{"formula": "Au5BiS4", "sg": "P-1, triclinic", "xc": "PET-OMat-S (machine-learned potential)", "Hill-averaged shear modulus GH [GPa]": 10.10, "VRH-averaged elastic modulus E [GPa]": 27.93, "Poisson's ratio νH in the Hill approximation": 0.383, "aggregate compressional wave velocity VP [km/s]": 2.450, "transverse acoustic velocity vT in polycrystalline form [km/s]": 1.066, "elastic Debye temperature θD [K]": 123.1}
{"formula": "TlYGeTe3", "sg": "P21/m", "xc": "r2SCAN+rVV10", "germanium 4p occupation number per atom": 2.3, "tellurium 5s occupation number per atom": 1.7, "mean energy of the filled tellurium 5s states measured from the valence band edge [eV]": -10.77, "tellurium 5p occupation number per atom": 4.4, "mean energy of the filled tellurium 5p states measured from the valence band edge [eV]": -2.16}
{"formula": "CaMnSb3", "sg": "Pbcm", "xc": "DFT (r2SCAN)", "density of states at the Fermi energy including spin-orbit interaction [per eV per atom]": 0.24}
{"formula": "Ba2Ag4SbAs3", "sg": "P-4m2", "xc": "DFT (PBEsol)", "DOS within ~0.4 eV of EF [states/eV per atom]": 0.300}
{"formula": "MoSi3C4", "sg": "Pmm2", "case": "Pm order", "xc": "DFT (r2SCAN)", "volume per atom [A^3/atom]": 11.0}
{"formula": "CaFeRuP2", "sg": "I-4m2, tetragonal", "xc": "DFT (r2SCAN)", "shear modulus [GPa]": 79.8, "elastic modulus [GPa]": 188, "Poisson ratio": 0.18, "calculated density [g/cm^3]": 5.61, "B [GPa]": 77.5, "universal anisotropy index (5G_V/GR + KV/KR − 6)": 1.6}
{"formula": "junction between InAlSb (In fraction 0.1875) and AlSb, pseudomorphic on GaSb(001)", "xc": "HSE06+SOC", "barrier height for electrons going from In0.1875Al0.8125Sb to AlSb [eV]": 0.00741, "barrier height for holes going from In0.1875Al0.8125Sb to AlSb [eV]": 0.141, "calculated Eg(In0.1875Al0.8125Sb) [eV]": 1.31, "calculated Eg(AlSb) [eV]": 1.46}
{"formula": "AgAuSn2", "sg": "P4/mmm, tetragonal", "xc": "WC", "lowest zone-center optical phonon frequency (negative if imaginary) [cm⁻¹]": 47.76}
{"formula": "SrPtWO6", "sg": "P312", "xc": "DFT (r2SCAN)", "11 component of the elastic stiffness tensor in Voigt notation [GPa]": 206, "12 component of the elastic stiffness tensor in Voigt notation [GPa]": 114, "13 component of the elastic stiffness tensor in Voigt notation [GPa]": 69.1, "33 component of the elastic stiffness tensor in Voigt notation [GPa]": 103, "44 component of the elastic stiffness tensor in Voigt notation [GPa]": 40.4, "15 component of the elastic stiffness tensor in Voigt notation [GPa]": 11.7}
{"formula": "Ag2CdSiS4", "sg": "I-42m, tetragonal", "measured": "Ag2CdSiS4 (Pmn21): band gap 2.56 eV (powder, diffuse reflectance)", "xc": "DD-RSH-CAM with spin-orbit coupling", "calculated E_gap [eV]": 2.61}
{"formula": "C36H26S4", "sg": "P-1, triclinic", "xc": "r2SCAN+rVV10 shifted to the HSE06 gap", "energy at which direct absorption first reaches 10 per micrometre [eV]": 1.41, "ideal solar cell efficiency for a 0.5 μm thick absorber with direct absorption only [%]": 32.7}
{"formula": "TlMgRu2O8", "sg": "C2/m, monoclinic", "xc": "DFT (r2SCAN)", "volume per atom [A^3/atom]": 16.3}
{"formula": "LaCrC", "sg": "P4/nmm, tetragonal", "xc": "r2SCAN+rVV10", "Bader partial charge averaged over La sites [e]": 0.99, "Bader partial charge averaged over Cr sites [e]": 0.82, "Bader partial charge averaged over C sites [e]": -1.81}
{"formula": "Bi4Ti3O12", "sg": "I4/mmm", "case": "(101) surface", "xc": "band alignment in G0W0 (on r2SCAN's bands)", "remark": "a learned potential puts a cut that couldn't be used 0.13 J/m² lower; the crystal distorts in a learned potential", "IP (G0W0, most stable surface) [eV]": 6.09, "EA (G0W0, most stable surface) [eV]": 3.34}
{"formula": "NbRh", "sg": "Pmma, orthorhombic", "case": "neutral missing Nb atom, in the niobium-rich limit, 2e position at fractional coordinates 0.25, 0, 0.05", "xc": "DFT (r2SCAN)", "formation energy before geometry optimization [eV]": 2.78, "change in total magnetic moment [μB]": 0.0}
{"formula": "SmScO3", "sg": "Pnma, orthorhombic", "xc": "DFT (r2SCAN)", "phonon cut-off frequency ν_max [cm⁻¹]": 676, "highest zone-center longitudinal optical phonon frequency [cm⁻¹]": 676, "⟨ωph⟩ [cm⁻¹]": 328, "θD (from mean phonon frequency) [K]": 629, "largest gap in the phonon spectrum [cm⁻¹]": 45, "E_ZPE [meV per atom]": 61.0}